DFT results

## AuInNiSn [P3m1, trigonal], biaxially strained by +0.75% in the (11$\bar{2}$0) plane
r2SCAN results
cell volume per atom: 19.6 A^3/atom

## C$_{10}$H$_{4}$F$_{2}$O$_{2}$S [Pnma, orthorhombic], at p = 3 GPa
r²SCAN+D3(BJ) results
cell volume per atom: 9.7 A^3/atom
lab value: C10H4F2O2S (Pnma) at ambient pressure: volume = 11.22 Å³/atom (120 K, diffraction)

## TaMoPt4 [Pmmm]
r2SCAN results
cell volume per atom: 15.5 A^3/atom

## HgTe$_{3}$Zn$_{2}$ [Cc, monoclinic]
r²SCAN+rVV10 results
cell volume per atom: 30.2 A^3/atom

## eta-AuSn$_{4}$ [Ccce, orthorhombic]
HSE06 results
cell volume per atom: 25.4 A^3/atom
lab value: AuSn4 (Aea2): volume = 24.84 Å³/atom (diffraction)

## Ba$_{2}$C$_{3}$CdN$_{6}$ [C2/m, monoclinic]
BLYP results
cell volume per atom: 18.9 A^3/atom

## body-centered cubic Ag
PBEsol results
cell volume per atom: 16.7 A^3/atom
lab value: Ag (Fm-3m): volume = 17.06 Å³/atom (diffraction)

## As$_{2}$Cr$_{3}$O$_{2}$Pb$_{2}$ [I$\bar{4}$m2, tetragonal], biaxially strained by -3% in the (001) plane
PBEsol results
cell volume per atom: 16.8 A^3/atom

## Au$_{3}$Cu$_{2}$ [R$\bar{3}$m, rhombohedral]
TM results
cell volume per atom: 15.1 A^3/atom

## CaZnOSe [P63mc]
r2SCAN results
cell volume per atom: 18.7 A^3/atom

## BaBiC$_{2}$O$_{6}$ [C2/c, monoclinic]
r2SCAN results
cell volume per atom: 15.0 A^3/atom

## Nb$_{3}$Ru$_{2}$Ta$_{3}$ [Immm, orthorhombic]
r2SCAN results
cell volume per atom: 16.8 A^3/atom

## Cd$_{7}$Cu [Fmmm, orthorhombic]
PET-OMat-S (machine-learned potential) results
cell volume per atom: 21.2 A^3/atom

## F$_{6}$NaSrTl [P$\bar{3}$1c, trigonal]
r2SCAN results
cell volume per atom: 16.5 A^3/atom

## cubic BaFeO$_{3}$ [Pm$\bar{3}$m, cubic], +1.2% axial strain in the [001] direction
TM results
cell volume per atom: 12.1 A^3/atom
lab value: unstrained BaFeO3 (R3m): volume = 13.08 Å³/atom (293 K, diffraction)

## Al$_{2}$B$_{2}$Ni$_{3}$ [Cmmm, orthorhombic]
r2SCAN results
cell volume per atom: 9.9 A^3/atom

## pyrite-type RhSe$_{2}$
r²SCAN+D3 results
cell volume per atom: 18.2 A^3/atom
lab value: volume = 17.84 Å³/atom (diffraction)

## Ag$_{3}$I$_{4}$Li [I$\bar{4}$2m, tetragonal]
PET-MAD-S 1.6 (machine-learned potential) results
cell volume per atom: 34.8 A^3/atom

## Al$_{2}$CFe$_{2}$La$_{2}$ [C2/m, monoclinic], biaxially strained by -0.8% in the (001) plane
SevenNet-l3i5 (machine-learned potential) results
cell volume per atom: 18.4 A^3/atom

## NO$_{2}$TaTi$_{2}$ [Amm2, orthorhombic]
r2SCAN results
cell volume per atom: 10.6 A^3/atom

## Al$_{2}$O$_{3}$ [P2/c, monoclinic]
r2SCAN results
cell volume per atom: 9.2 A^3/atom
lab value: Al2O3 (R-3c): volume = 8.48 Å³/atom (diffraction)

## CO$_{2}$ [P4$_{2}$/mnm, tetragonal], initial symmetry P42/mnm
LDA results
cell volume per atom: 12.3 A^3/atom
lab value: CO2 (Pa-3): volume = 14.82 Å³/atom (150 K, diffraction)

## CoK$_{2}$N$_{6}$NaO$_{12}$ [Fm$\bar{3}$, cubic]
r²SCAN+U results
cell volume per atom: 12.0 A^3/atom

## Cs$_{2}$Hg [P$\bar{3}$m1, trigonal]
r2SCAN results
cell volume per atom: 75.0 A^3/atom